RS-DDH run on monoclinic Cd2Si2PAs3 (C2), ordering with P1 symmetry, 67% of pairs unlike finished: calculated band gap = 1.42 eV
r²SCAN+rVV10 run on rhombohedral Sb2Te3 (R-3m) finished: calculated band gap = 0.29 eV [experiment: band gap 0.3 eV (rhombohedral)]
r2SCAN run on In2ZnN (Cmcm), +1.5% uniaxial strain along [100] finished: calculated band gap = 0.00 eV
r2SCAN run on cubic Mg4Be6O(PO4)6 (P23) finished: calculated band gap = 5.26 eV
r2SCAN run on YSc3Pt2 (Pmc21) finished: calculated band gap = 0.00 eV
HSE12 run on orthorhombic KAuSe (Pnma) finished: calculated band gap = 3.11 eV
HSE06 run on tetragonal Ag2GaBO4 (I-4), (100) surface plane, 12.1 Å thick layer finished: calculated band gap = 2.18 eV
HSE06 run on orthorhombic RbFeF4 (Pmmn) finished: calculated band gap = 4.87 eV
HSE06 run on hexagonal Ba4OBr6 (P63mc) finished: calculated band gap = 5.72 eV
HSE06 run on rhombohedral LaTaN2 (R-3m) finished: calculated band gap = 0.00 eV
HSE06 run on tetragonal CaPtCuGa2 (P4/nmm) finished: calculated band gap = 0.00 eV
r2SCAN run on tetragonal LaNiRhGa2 (P4/nmm) finished: calculated band gap = 0.00 eV
HSE06 run on CsCl-type RuSi finished: calculated band gap = 0.00 eV [experiment: RuSi (P213): band gap 0.26 eV (electrical transport)]
LDA run on Janus SnSSe (P3m1), sheet, 3 layers finished: calculated band gap = 0.56 eV [experiment: SnSSe (alloy, P-3m1): band gap 1.59 eV (nanostructure, diffuse reflectance)]
r2SCAN run on orthorhombic Tl2PO3 (Pbca) finished: calculated band gap = 2.93 eV
HSE06 run on antifluorite Mg2Sn finished: calculated band gap = 0.20 eV [experiment: band gap 0.36 eV]